Benchmark for alpha-quartz SiO2 (P3221)

Heat capacity at 300 K. Calculations give 45.69 J/(K mol SiO2) with PET-OMAD-S (machine-learned potential), 45.6 J/(K mol SiO2) with DFT (PBEsol) and 44.37 J/(K mol SiO2) with DFT (r2SCAN). In the lab it is 44.1 J/(mol K) (heat capacity, quartz, single crystal, at 273 or 293 K) and 44.7 J/(mol K) (heat capacity, α-quartz, 293 K).

Transverse speed of sound. Calculations give 4.171 km/s with SevenNet-0 (machine-learned potential), 3.94 km/s with rigid-ion Morse (force field), 3.217 km/s with Vashishta (force field), 3.976 km/s with BKS (force field), 4.128 km/s with DFT (PBE), 4.053 km/s with SevenNet-l3i5 (machine-learned potential), 3.914 km/s with DFT (PBEsol), 3.973 km/s with CHGNet 0.3.0 (machine-learned potential), 3.432 km/s with DFT (LDA), 4.128 km/s with MACE-MPA-0 (machine-learned potential), 3.597 km/s with non-SCC DFTB (tight binding), 3.98 km/s with PET-OMAD-S (machine-learned potential), 4.1 km/s with DFT (r2SCAN) and 3.964 km/s with PBE+D3(BJ). Measurements give 3.94 km/s (α-quartz) and 4.09 km/s (295 K, Voigt-Reuss-Hill average of measured elastic constants).

Debye temperature. Calculations give 455.2 K with Vashishta (force field), 572 K with DFT (r2SCAN), 559.8 K with AM05, 564.4 K with MACE-MPA-0 (machine-learned potential), 569.8 K with SevenNet-0 (machine-learned potential), 551.1 K with PET-OMAD-S (machine-learned potential), 552.3 K with SevenNet-l3i5 (machine-learned potential), 574 K with PET-OMat-S (machine-learned potential), 550.2 K with rigid-ion Morse (force field), 562.2 K with DFT (PBE), 553.1 K with PBE+D3(BJ), 502 K with DFT (LDA), 555.5 K with BKS (force field) and 540.3 K with DFT (PBEsol). In the lab it is 570 K (α-quartz, 298 K, from elastic constants).

Static dielectric constant. Calculations give 4.642 with DFT (PBEsol), 4.5 with r2SCAN+rVV10, 4.735 with DFT (LDA), 4.784 with PBEsol+D3(BJ)-ATM, 4.505 with r2SCAN+D3(BJ)-ATM, 4.469 with DFT (r2SCAN) and 4.582 with DFT (PBE). In the lab it is 4.6 (α-quartz, single crystal) and 4.5 (quartz, approximate).

Poisson's ratio. Calculations give 0.009 with AM05, 0.038 with DFT (PBE), 0.173 with DFT (LDA), 0.04 with SevenNet-l3i5 (machine-learned potential), 0.096 with PET-OMat-S (machine-learned potential), 0.092 with PBE+D3(BJ), 0.038 with DFT (PBEsol), 0.121 with BKS (force field), 0.071 with PET-OMAD-S (machine-learned potential), 0.069 with MACE-MPA-0 (machine-learned potential), 0.018 with non-SCC DFTB (tight binding), 0.212 with Vashishta (force field), 0.082 with DFT (r2SCAN) and 0.167 with CHGNet 0.3.0 (machine-learned potential). Experiment gives 0.08 (α-quartz, isotropic average), 0.077 (quartz) and 0.082 (trigonal, polycrystal, 293 K, isotropic average from single-crystal data).

C44. Calculations give 53.47 GPa with PET-OMAD-S (machine-learned potential), 54.64 GPa with SevenNet-0 (machine-learned potential), 52.29 GPa with AM05, 59 GPa with DFT (r2SCAN), 50.44 GPa with SevenNet-l3i5 (machine-learned potential), 32.05 GPa with Vashishta (force field), 46.61 GPa with non-SCC DFTB (tight binding), 49.41 GPa with rigid-ion Morse (force field), 52.24 GPa with MACE-MPA-0 (machine-learned potential), 55.27 GPa with PET-OMat-S (machine-learned potential), 50.72 GPa with DFT (LDA), 56.52 GPa with PBE+D3(BJ), 52.48 GPa with DFT (PBEsol) and 53.43 GPa with DFT (PBE). Measurements give 57.94 GPa (quartz, single crystal, constant electric field).

C11. Calculations give 80.4 GPa with AM05, 79.69 GPa with PET-OMAD-S (machine-learned potential), 73.97 GPa with DFT (LDA), 83.5 GPa with DFT (PBE), 86.56 GPa with rigid-ion Morse (force field), 86 GPa with MACE-MPA-0 (machine-learned potential), 78.58 GPa with PBE+D3(BJ), 68.82 GPa with Vashishta (force field), 82.43 GPa with SevenNet-0 (machine-learned potential), 85.8 GPa with DFT (r2SCAN), 75.01 GPa with DFT (PBEsol), 80.14 GPa with SevenNet-l3i5 (machine-learned potential) and 73.55 GPa with non-SCC DFTB (tight binding). In the lab it is 86.74 GPa (quartz, single crystal, 298 K).

Highest zone-center phonon (calculated without LO-TO splitting). Calculations give 1178 cm⁻¹ with non-SCC DFTB (tight binding), 1140 cm⁻¹ with DFT (PBEsol), 1104 cm⁻¹ with PBE+D4, 1144 cm⁻¹ with DFT (LDA), 1182 cm⁻¹ with hybrid DFT (HSE06), 1095 cm⁻¹ with CHGNet 0.3.0+D3(BJ) (machine-learned potential), 1163 cm⁻¹ with DFT (r2SCAN), 1103 cm⁻¹ with revPBE, 1137 cm⁻¹ with DFT (PBE), 1155 cm⁻¹ with r2SCAN+rVV10, 1128 cm⁻¹ with PBEsol+D3(BJ)-ATM, 1052 cm⁻¹ with rigid-ion Morse (force field), 1228 cm⁻¹ with BKS (force field) and 1114 cm⁻¹ with PET-MAD-S 1.6 (machine-learned potential). Measurements give 1157 cm⁻¹ (1.5 K, infrared reflectivity fit).

Entropy at 300 K. Calculations give 44.46 J/(K mol SiO2) with PET-OMAD-S (machine-learned potential), 44.1 J/(K mol SiO2) with DFT (PBEsol) and 41.64 J/(K mol SiO2) with DFT (r2SCAN). Experiment gives 41.46 J/(mol K) (standard entropy, alpha quartz, single crystal, 298.15 K), 41.4 J/(mol K) (standard entropy, quartz, 298 K, calorimetry) and 41.84 J/(mol K) (standard entropy, alpha, 298 K).

Band gap. Calculations give 5.76 eV with DFT (LDA), 7.15 eV with HLE17, 9.46 eV with GW (G0W0@HSE06), 5.79 eV with DFT (PBE), 9.75 eV with GW (G0W0@r2SCAN), 8.83 eV with GW (G0W0@PBE), 5.70 eV with DFT (PBEsol), 6.59 eV with DFT (r2SCAN), 8.83 eV with GW (G0W0@PBEsol), 5.49 eV with vdW-DF2, 8.44 eV with PBEsol0, 5.78 eV with GAM, 8.40 eV with mBJ and 5.74 eV with PBE+rVV10L. Experiment gives 9.0 eV (quartz, approximate).